| Crystal | Space group | Case | Theory | Remark | Result | lab value |
|---|---|---|---|---|---|---|
| Ag₂AlBaS₄ | I4̄2m | - | vdW-DF-cx | - | near-Fermi-level density of states (DOS, window half-width ≈ 0.2 eV) 0.404 states/eV per atom | - |
| AgIn | Pm3̄m | - | PBEsol+D3(BJ) | doubtful: it includes the strain energy of another functional's geometry | formation enthalpy 0.06 eV/atom | - |
| Rb3Tl2AgCl6 | C2/m | - | r²SCAN+rVV10 | - | main component V_zz of the EFG tensor at Tl 4.83 ×10²¹ V/m²; quadrupole asymmetry parameter for thallium 0.06; main component V_zz of the EFG tensor at Ag 0.90 ×10²¹ V/m²; quadrupole asymmetry parameter for silver 0.80 | - |
| Sc5As4S | I4/m | - | DFT (r2SCAN) | - | lightness (L*) 68; a* value -1; b* coordinate in CIELAB colour space 0.00; metric chroma C*_ab 1 | - |
| trigonal TiS₂(0001) covered by cubic CuCl(110) | - | - | r²SCAN+rVV10 | - | W_sep 0.44 J/m2; minimum atom–atom distance between film and substrate 2.20 Å; interface dipole Δ -1.02 eV | - |
| Au₄Ba₂BiGe₃ | P4̄m2 | - | DFT (r2SCAN) | - | bare intraband plasma frequency ħω_p 4.25 eV; lowest principal unscreened plasma frequency 3.15 eV; lowest plasmon excitation energy 11.46 eV; Q_LSP (−ε′/ε″) at 633 nm 0.12; total solar absorptance of an opaque surface 41 %; visible light transmittance of a 10 nm film 33 % | - |
| rock-salt OSr | - | -2.4% uniaxial strain along [111], other dimensions held | rev-vdW-DF2 | - | calculated smallest direct gap 3.427 eV | unstrained OSr (NaCl type, Fm-3m): smallest direct gap 5.79 eV (single crystal, 2 K, direct gap at X point) |
| Mn7Fe | Fm-3m | - | PBEsol+DMFT at 600 K with a fixed double counting | - | smaller of the magnetic-ion shares of the valence and conduction band edge states in DMFT, taken as 0 when no gap exists or a wide band sets it 0.00 % | - |
| Ba₄Cl₁₀Sr | I4/m | - | r²SCAN+rVV10 | - | average QTAIM atomic volume of Ba 26.3 Å³; average QTAIM atomic volume of Sr 19.2 Å³; average QTAIM atomic volume of Cl 32.8 Å³ | - |
| AlGe₆Nd₂ | C2/m | (110) surface plane, outermost layer 2 Ge, subsurface Ge | DFT (r2SCAN) | - | vacuum work function 4.12 eV | - |
| GeZnZr | P4/nmm | - | DFT (r2SCAN) | - | worst-axis resistivity scaling figure of merit ρ_0 × λ 28.6 ×10⁻¹⁶ Ω m² | - |
| Au₂Bi₂Cs₂Hg | C2/m | - | DFT (r2SCAN) | - | formation enthalpy -0.35 eV/atom | - |
| Al₃Ca₂Ir | P6₃/mmc | - | PBEsol with spin–orbit coupling | - | Drude plasma frequency in the a direction 3.1 eV; ω_p (E ∥ c) 2.8 eV | - |
| β-(Al0.125Ga0.875)2O3/β-Al0.75In0.25GaO3 heterojunction, (001) orientation, at the in-plane lattice constant of β-(Al0.125Ga0.875)2O3 | - | - | a dielectric-dependent hybrid with spin–orbit coupling | - | CBO (β-Al0.75In0.25GaO3 relative to β-(Al0.125Ga0.875)2O3) 0.201 eV; calculated band gap of β-(Al0.125Ga0.875)2O3 5.297 eV; calculated band gap of β-Al₀.₇₅In₀.₂₅GaO₃ 5.546 eV | - |
| CNb₃Si₃W₂ | P6₃/mcm | - | r²SCAN+rVV10 | - | volume 14.0 Å³ per atom | - |
| BaYCoMnO5 | Cm | - | r²SCAN+U | - | density of electronic states at ε_F 0.11 per eV per atom | - |
| BiFS | P6₃/mmc | - | DFT (r2SCAN) | - | main component V_zz of the EFG tensor at S 2.46 ×10²¹ V/m²; quadrupole asymmetry parameter for sulfur 0.00; magnitude of the S quadrupole coupling constant 4.12 MHz; position of the highest-frequency peak in the sulfur NQR spectrum 2.06 MHz | - |
| AsPdZr | Pmmn | - | DFT (r2SCAN) | - | 4p orbital population per As atom (occupied states) 3.7; arsenic 4p band centre (filled states only, Fermi level at zero) -4.75 eV | - |
| NiPt2Se6 | C2/m | holes | r²SCAN with spin–orbit coupling | The undoped crystal's own electrons and holes change the coefficient by 10 μV/K or more up to 10²⁰ per cm³ at 300 K, up to 10²⁰ at 600 K and up to 10²¹ at 900 K, and the second set's often at heavier doping and lower temperature too. Those values, of which some even have their sign reversed, hang on the overlap, and on giving electrons and holes the same relaxation time. r2SCAN can close a real gap. HSE06 gives these bands a gap of 0.11 eV | maximum power factor divided by relaxation time at 300 K 2.8 ×10¹⁰ W/(m K² s); maximum power factor divided by relaxation time at 600 K 6.6 ×10¹⁰ W/(m K² s); maximum power factor divided by relaxation time at 900 K 8.0 ×10¹⁰ W/(m K² s) | - |
| Ba₂CoO₅Y | P2₁/c | - | DFT (r2SCAN) | - | volume 16.6 Å³ per atom | - |
| α-O₇V₂Zn₂ | - | N_O defect, site 8f at 0.22 0.27 0.36 | r²SCAN with HSE06 band edges | - | spectral width of the emission at T = 300 K (e⁻ capture, initial q = 0) 0.63 eV | - |
| Bi₂Br₉Cs₃ perovskite | - | +1.5% biaxial strain in the (0001) plane | GW (G₀W₀@r²SCAN) | - | calculated energy band gap 4.22 eV | unstrained Bi2Br9Cs3 (layered vacancy-ordered triple perovskite, P-3m1): optical gap 2.58 eV (powder, 300 K, diffuse reflectance) |
| Hf₃N₈Sc₄Zr | R3̄m | - | DFT (r2SCAN) | - | 2p orbital population per N atom (occupied states) 4.2; nitrogen 2p band centre (filled states only, Fermi level at zero) -4.96 eV | - |
| H₄SrTi | R3̄m | at 4 GPa | r²SCAN+SOC | - | near-Fermi-level density of states (DOS, window half-width ≈ 0.2 eV) 0.312 states/eV per atom | - |